DFT results

| crystal | space group | system | theory | remark | result | lab value |
|---|---|---|---|---|---|---|
| olivine nickel(III) phosphate | - | - | r²SCAN+U | - | mean atoms-in-molecules (AIM) charge on Ni 1.55 e; mean atoms-in-molecules (AIM) charge on P 3.86 e; mean atoms-in-molecules (AIM) charge on O -1.35 e | - |
| Ga5Ni2Ba | Immm, no. 71 | - | DFT-r2SCAN | - | G 48.6 GPa; Young's modulus 118 GPa; Poisson ratio (ν) 0.22; density 6.89 g/cm3; bulk modulus (K) 66.7 GPa; universal anisotropy 0.32 | - |
| Ba2TeF2(1 1 6) surface | I4/mmm, no. 139 | - | r²SCAN+rVV10 | - | surface formation energy 0.62 J m-2 | - |
| Ni2SrP2 | I4/mmm, no. 139 | - | SevenNet-l3i5 (machine-learned potential) | - | elastic modulus C44 23.28 GPa; ν (Hill average) 0.321; polycrystalline longitudinal sound velocity 4.187 km s⁻¹; shear sound speed (polycrystalline) 2.150 km s⁻¹; Debye temperature derived from elastic moduli 279.5 K | Ni2SrP2 (Immm): Debye temperature = 348 K (calorimetric, specific heat) |
| Ti4Pb2O9F2 | C2/m, no. 12 | calculated at 300 K | DFT-r2SCAN | - | median mean free path of heat-carrying phonons 1.4 nm; median group velocity v_g of the heat carriers 2.1 km s⁻¹; median relaxation time of heat-carrying phonons 0.70 ps | - |
| AlNiPt2Co2(1 1 0) surface | P4mm, no. 99 | 5.7 Å thick | DFT-r2SCAN | - | mean nearest-neighbor separation 2.507 Å; film thickness t from the outermost nuclear positions 4.147 Å; closest atom–atom distance 2.338 Å | - |
| SnScAuS3 | Cmcm, no. 63 | - | DFT-r2SCAN | - | one-dimensional r.m.s. amplitude of vibration of gold atoms at 0 K 0.040 Å; one-dimensional r.m.s. amplitude of vibration of scandium atoms at 0 K 0.052 Å; one-dimensional r.m.s. amplitude of vibration of tin atoms at 0 K 0.047 Å; one-dimensional r.m.s. amplitude of vibration of sulfur atoms at 0 K 0.053 Å | - |
| C16H12I2N4O2 | P-1, no. 2 | - | r²SCAN+rVV10 | - | electron occupation of the 2p subshell per nitrogen atom 3.3; VBM-referenced center of mass of the occupied N 2p partial DOS -4.93 eV; electron occupation of the 5p subshell per iodine atom 4.9; VBM-referenced center of mass of the occupied I 5p partial DOS -2.05 eV | - |
| Sr6YAlB6O18 | R-3, no. 148 | - | DFT-HSE06 | - | calculated bandgap 6.82 eV | - |
| SnSr | Cmcm, no. 63 | - | DFT-r2SCAN | - | enthalpy of formation -0.78 eV atom⁻¹ | - |
| NpAuBaTe3 | Cmcm, no. 63 | - | DFT-HSE06 | - | calculated smallest valence-to-conduction band separation at the same k-point 1.19 eV | - |
| amorphous Si78Mg22 oxide | - | - | r²SCAN+rVV10 | a learned potential made the glass | vibrational specific heat (harmonic, T = 100 K) 0.273 J/g·K; vibrational specific heat (harmonic, T = 150 K) 0.432 J/g·K; vibrational specific heat (harmonic, T = 200 K) 0.563 J/g·K; vibrational specific heat (harmonic, T = 250 K) 0.673 J/g·K; vibrational specific heat (harmonic, T = 300 K) 0.763 J/g·K; vibrational specific heat (harmonic, T = 400 K) 0.899 J/g·K | - |
| Cmcm Hf3AlN(001) on Fm-3m TiC(100) | - | - | r²SCAN+rVV10 | - | work of separation per unit area 3.30 J m-2; shortest interatomic distance across the interface 2.07 Å; V_CPD -0.693 eV | - |
| Fe2CuAuO4 | P-6m2, no. 187 | -1.2% equibiaxial strain in (0001) | DFT-r2SCAN | - | magnetic moment per atom 1.24 μB per atom | - |
| Ru2SrGeP | I4mm, no. 107 | - | DFT-r2SCAN | - | bulk modulus B_0 86 GPa | - |
| CaCdSi2P4 | C2 | - | DFT-r2SCAN | - | magnetic moment per atom 0.00 μB per atom | - |